Simulation summary

compound & space group & system & observed & method & remark & result \\
\hline
α-CoV2O6 & C2/m & - & saturation moment per atom 0.5 μB (powder, in a saturating field, 2 K, SQUID-VSM) & r2SCAN+U & - & magnetic moment 0.0 Bohr magnetons per atom \\
Bi$_{2}$OS$_{2}$ & P4/nmm & +1% biaxial strain in the (001) plane & - & HSE06+D3 & - & perpendicular strain ε$_{⊥}$ along the (001) normal -0.815 % \\
pyrite-type RuS2 & Pa-3 & Br on S's site & - & r2SCAN with HSE06 band edges & further charges may be stable & spectral width of the emission at T = 300 K (h⁺ capture, initial q = 0) 0.26 eV \\
Sc8CuTe3 & Pm & - & - & r²SCAN & - & spin polarization at the Fermi level 0.0 % \\
double perovskite SmNaCs$_{2}$Cl$_{6}$ & - & - & - & r2SCAN and r2SCAN+rVV10 & has imaginary modes & maximum polar-mode LO frequency ω$_{LO}$ 298 cm-1 \\
NiZnGe & I4/mmm & - & - & r²SCAN & - & bare Drude plasma energy 6.08 eV; minimum Drude plasma frequency over polarization directions 5.56 eV; lowest plasmon energy 15.84 eV; quasi-static Q$_{LSPR}$ (−ε$_{1}$/ε$_{2}$) at 633 nm 0.51; solar absorptance of an opaque sample 38 %; daylight transmittance of a 10 nm film 31 % \\
mullite-type Fe$_{4}$Bi$_{2}$O$_{9}$ & - & gap: own, wavelength: 700, thickness: 200 & - & r2SCAN+U with independent particles and r2SCAN+U's gap, where absorption reaches 1 per μm & - & absorption onset (α = 1 μm⁻¹) 2.74 eV \\
Pt8Ge2B & C2/m & - & - & r²SCAN & - & imaginary dielectric function ε$_{2}$ (interband only) at 3 eV 15; imaginary dielectric function ε$_{2}$ (interband only) at 5 eV 8.8 \\